| Formula | Space group | Case | lab value | Method | Remark | Highest zone-center phonon frequency [cm⁻¹] |
|---|---|---|---|---|---|---|
| NaLiMgS2 | I-4m2 | - | - | PET-OMAD-S (machine-learned potential) | without LO-TO splitting | 432 |
| Mo2IrAg2Pt3 | Pmm2 | - | - | PET-OMat-S (machine-learned potential) | without LO-TO splitting | 203 |
| Pt4Pd6LiAu | I4/mmm | - | - | PBEsol | without LO-TO splitting | 344 |
| ordered Sn0.5Ge0.5S0.25Se0.75 | Pm | +3% biaxial strain in the (001) plane | - | r2SCAN+rVV10 | without LO-TO splitting | 263 |
| CH5NO2 | Pc | at 1 GPa | - | HSE06+D3(BJ) | without LO-TO splitting | 3290 |
| tetragonal iron(II) sulfide | - | - | - | r2SCAN+rVV10 | without LO-TO splitting | 353 |
| ZnAgAsO4 | Cmcm | - | - | r2SCAN+D3(BJ) | without LO-TO splitting | 865 |
| Ni(VO)2(PO4)2 | P2_1/c | - | - | r2SCAN+U | without LO-TO splitting | 1167 |
| Se2F | C2/m | - | - | r2SCAN+D3(BJ) | without LO-TO splitting | 328 |
| HgAlSe | P-6m2 | - | - | r2SCAN | without LO-TO splitting | 393 |
| Cu2HgGeSe2Te2 | Fmm2 | -0.8% biaxial strain in the (010) plane | - | r2SCAN | without LO-TO splitting | 246 |
| Mo3As | Pm-3n | on the lattice of Nb3As | - | PBEsol | doubtful; without LO-TO splitting | 209 |
| CuAu-ordered copper gallium sulfide | P-4m2 | - | CuGaS2 (chalcopyrite, I-42d): highest zone-centre phonon 372 cm⁻¹ (Raman spectroscopy) | PBEsol | without LO-TO splitting | 350 |
| TiCoBi | F-43m | - | - | vdW-DF3-opt2 | without LO-TO splitting | 237 |
| PdNiGe | P4/nmm | -0.75% biaxial strain in the (110) plane | - | HSE06 | without LO-TO splitting | 308 |
| TaPt2 | Immm | - | - | rev-vdW-DF2 | without LO-TO splitting | 173 |
| ordered Hf1.5Zr0.5Sn | P-4m2 | - | - | r2SCAN | without LO-TO splitting | 232 |
| C7H13Cl2N | P2_12_12_1 | at 0.5 GPa | - | rVV10 | doubtful: the cell isn't fully relaxed; without LO-TO splitting | 3057 |
| Ag3NbS3Te | R3m | - | - | PET-MAD-S 1.6 (machine-learned potential) | without LO-TO splitting | 388 |
| ordered Rb0.5K1.5NaAs | P3m1 | -3% uniaxial strain along [11-20], other dimensions held | - | PET-OMat-S (machine-learned potential) | without LO-TO splitting | 171 |
| YTa3N6 | P2_1/m | - | - | r2SCAN | has imaginary modes; without LO-TO splitting | 808 |
| Fe2(C2O4)(HPO4)2·2H2O | P-1 | - | - | r2SCAN+U+rVV10 | without LO-TO splitting | 3448 |
| TiNbP2 | P-3m1 | on the lattice of TiWP2 | - | MACE-MPA-0 (machine-learned potential) | without LO-TO splitting | 427 |
| TaZnGa2 | P4/mmm | - | - | PBEsol | without LO-TO splitting | 221 |